Simulation summary

Na2YInO4 in P2/m; HSE06; computed band gap 4.11 eV
A15 Nb3Au, biaxially strained by +0.5% in the (110) plane; HSE06; computed band gap 0.00 eV; vs experiment: unstrained Nb3Au (A15, Pm-3n): band gap = 0 eV (a metal, no gap)
MgCd3Ge2Te3Se3 in R3m; DD-RSH-CAM with spin-orbit coupling; computed band gap 1.25 eV
chalcopyrite AgGaSe2 in I-42d; r2SCAN+D3; computed band gap 0.89 eV; vs experiment: band gap = 1.83 eV
SrHfO3 in Pnma; HSE06; computed band gap 5.86 eV; vs experiment: SrHfO3 (Pnma): band gap = 6.1 eV (film, spectroscopic ellipsometry)
ThSn6Ru4Te6 in R-3, no spin; r2SCAN; computed band gap 0.08 eV
VNi3 in Pmmn; LDA; computed band gap 0.00 eV
CuMn4S8 in F-43m; HSE06; computed band gap 0.00 eV